{"formula": "Co4SnSb12", "sg": "Im-3", "xc": "r2SCAN", "N(EF) including spin-orbit coupling [per eV per atom]": 0.34}
{"formula": "Na3In3GeO8", "sg": "R-3m", "xc": "r2SCAN", "r2SCAN Eg w/o SOC [eV]": 2.77}
{"formula": "Sm4O4Se3", "sg": "Amm2", "xc": "r2SCAN", "average Sm vibrational frequency ωav [cm^-1]": 136, "average O vibrational frequency ωav [cm^-1]": 410, "average Se vibrational frequency ωav [cm^-1]": 131}
{"formula": "MgSc2HfO6", "sg": "R3", "xc": "r2SCAN0", "calculated band-gap energy [eV]": 7.57}
{"formula": "POF", "sg": "P21", "case": "+3.6% axial strain in the [001] direction", "xc": "r2SCAN+D3(BJ)", "electron effective mass m* [m₀]": 2.07}
{"formula": "Ca2Ge2Sb", "sg": "P4/mbm", "xc": "r2SCAN+rVV10", "density of states at the Fermi level [per eV per atom]": 0.22}
{"formula": "Al4SiO8", "sg": "C2/m", "case": "substitutional Mg impurity at the Al site (MgAl), Wyckoff position 4i (0.24, 0, 0.64)", "xc": "DD-RSH-CAM", "remark": "further charges may be stable", "acceptor ionization energy (−1/0) [eV]": 2.51, "(−1/0) charge transition level below the CBM [eV]": 6.38}
{"formula": "LaPtGa2Al", "sg": "Imm2", "case": "(011)-oriented surface, top layer Ga, then Ga and Pt", "xc": "r2SCAN", "work function [eV]": 4.55}
{"formula": "Li7O2I3", "sg": "I4/mmm", "xc": "r2SCAN+D4", "formation energy per atom [eV/atom]": -1.72}
{"formula": "Cs3Tl3GeBr8", "sg": "R-3m", "xc": "r2SCAN+rVV10", "electron DOS mass mde [m₀]": 1.3, "effective conduction band density of states (300 K) [cm^-3]": 3.9e+19, "CB1–CB2 separation [eV]": 0.48, "hole mass [m₀]": 11, "hole DOS effective mass [m₀]": 13, "valence band effective density of states Nv at 300 K [cm^-3]": 1.2e+21}
{"formula": "BaAg2SnSeS3", "sg": "P1", "case": "substitutional K impurity at the Ba site (KBa)", "xc": "HSE06", "acceptor ionization energy (−1/0) [eV]": 0.04, "(−1/0) charge transition level below the CBM [eV]": 1.17}
{"formula": "Pu7O12", "sg": "R-3", "xc": "HSE06", "calculated min. direct gap [eV]": 0.52}
{"formula": "Sc2InN", "sg": "P63/mmc", "xc": "r2SCAN", "Tc (μ* = 0.10) [K]": 0.33, "Tc (μ* = 0.16) [K]": 0.00}
{"formula": "La6RhAl2", "sg": "P-62m", "xc": "r2SCAN", "elastic tensor component C11 [GPa]": 60.8, "elastic tensor component C12 [GPa]": 22.6, "elastic tensor component C13 [GPa]": 26.9, "elastic tensor component C33 [GPa]": 48.0, "elastic tensor component C44 [GPa]": 18.5}
{"formula": "NaTi(CN2)2", "sg": "R-3m", "xc": "PBEsol+DMFT at 600 K with a fixed double counting", "magnetic-ion contribution to the states at the poorer edge of the DMFT gap (0 if there is no gap or a wide band sets it) [%]": 0.00}
{"formula": "Cs8Rb3O4", "sg": "P-3m1", "case": "(0001)-oriented surface", "xc": "r2SCAN+rVV10", "surface formation energy [J m⁻²]": 0.06}
{"formula": "CuPtF6", "sg": "P-1", "xc": "HSE06", "calculated band-gap energy [eV]": 3.53}
{"formula": "Pt2Se2ClF3", "sg": "P1", "xc": "rVV10", "frequency of the lowest Γ-point optical mode (negative values denote imaginary frequencies) [cm^-1]": 74.18}
{"formula": "Ag2MnAlSe4", "sg": "I-4", "case": "(001)-oriented surface, top layer Ag (out of AgMn), then 2 Se", "xc": "r2SCAN+rVV10", "work function [eV]": 6.13}
{"formula": "SmMoO3", "sg": "Cmcm", "xc": "r2SCAN+U", "formation energy per atom [eV/atom]": -2.91}
{"formula": "L10 ZnPt", "sg": "P4/mmm", "experimental value": "volume 14.40 Å³/atom (diffraction)", "xc": "r2SCAN+SOC", "average volume per atom [Å^3/atom]": 14.1}
{"formula": "Sc4CSe3", "sg": "Cmmm", "xc": "PBEsol", "formation energy per atom [eV/atom]": -1.48}
{"formula": "Cu8Sn", "sg": "I4/mmm", "xc": "r2SCAN", "spectral width of the hyperbolic regime [eV]": 0.00, "⟨ε2^inter⟩ (800–2500 nm)": 30}
{"formula": "amorphous Sc0.8Y0.2O1.5 on InGaAs2", "xc": "r2SCAN with hybrid band edges", "remark": "a learned potential made the glass; this method failed its lab check", "ΔEc (insulator relative to the semiconductor) [eV]": 2.884, "ΔEv (barrier for holes) [eV]": 2.551}
{"formula": "Co2Pt", "sg": "C2/m", "case": "(100)-oriented surface, top layer CoPt, then 2 Co", "xc": "r2SCAN", "direction-averaged surface stress (tensile positive) [N/m]": 2.9}
{"formula": "Ca3PbCl8", "sg": "R-3m", "xc": "r2SCAN+rVV10 shifted to the HSE06 gap", "long-wavelength limit of the optical refractive index n∞": 1.78, "high-frequency relative permittivity": 3.18, "589 nm refractive index": 1.82, "Δn(λ → ∞)": 0.068, "birefringence (λ = 589 nm)": 0.073, "Abbe's number": 32}
{"formula": "LaMn2Si2B", "sg": "P4/mmm", "case": "(101)-oriented surface, top layer Si, then LaMn", "xc": "r2SCAN", "work function [eV]": 3.75}
{"formula": "FeRhSe4", "sg": "P21/c", "xc": "r2SCAN", "total magnetic moment per atom [μB/atom]": 0.00}
{"formula": "Zr6FeAl2", "sg": "P-62m", "xc": "r2SCAN", "ωp [eV]": 2.95, "vF,rms [×10⁵ m/s]": 2.62, "product of electrical resistivity ρ and carrier mean free path λ [×10⁻¹⁶ Ω m²]": 18.1, "lowest plasma frequency ωp [eV]": 1.42, "Drude plasma energy (maximum over directions) [eV]": 4.70, "product of resistivity and electron mean free path along the most favourable axis [×10⁻¹⁶ Ω m²]": 8.39}
{"formula": "TiIr2Be", "sg": "Fm-3m", "xc": "r2SCAN", "N(EF) including spin-orbit coupling [per eV per atom]": 0.03, "cohesive energy including spin-orbit coupling [eV/atom]": 6.18}
{"formula": "amorphous Sn61Al23Ge16 oxide", "xc": "r2SCAN", "remark": "a learned potential made the glass", "static relative permittivity εr": 13.898}
{"formula": "Y2IrB10", "sg": "Pbam", "xc": "r2SCAN", "interband contribution to ε2 at 3 eV": 10, "interband contribution to ε2 at 5 eV": 9.3}